Simulation summary

Within r²SCAN, ordered Hf1.5Zr0.5Ga (space group Fmm2, no. 42) is found to have a second-order elastic constant C44 of 51.2 GPa, a second-order elastic constant C55 of 91.5 GPa and a second-order elastic constant C66 of 95.1 GPa.
IInO6Ra (space group P312, no. 149) was studied in DFT-LDA, where its ΔE_f equals -1.77 eV atom⁻¹.
Sr2Ga2Ge3 (space group Cmcm) was studied in r²SCAN, where its bulk resistivity times mean free path along the axis where the product is largest equals 34.4 ×10⁻¹⁶ Ω m².
Ge2HfO8Zr (space group I-4m2, no. 119) (-1.5% biaxial strain parallel to (100)) was studied in r²SCAN, where its lowest zone-center optical phonon frequency (negative if imaginary) equals 88.05 1/cm, its mean electronic dielectric constant ε_∞ equals 4.050 and its n_∞ (orientational average) equals 2.013.
Within GGA-PBEsol, Al2FeMn4V (space group P4/mmm, no. 123) (remark: doubtful) is found to have a net magnetic moment μ of 0.63 Bohr magnetons per atom.
Within r²SCAN, rhombohedral LaAlO3 (space group R-3c) (+1% biaxial strain in the (10-10) plane) is found to have a computed direct band gap of 4.293 eV. When unstrained LaAlO3 (R-3c) is measured, the band gap is 5.6 eV (single crystal, optical measurement).
Within r²SCAN, Ca2CuGa2P3 (space group P-6m2, no. 187) is found to have a D_calc of 3.88 g/cc, a ΔE vs. competing phases of 9 meV atom⁻¹ and a cohesive energy (E_coh) of 3.86 eV atom⁻¹.
2H-LiS2Ta was studied in r²SCAN, where its net magnetic moment μ equals 0.00 Bohr magnetons per atom.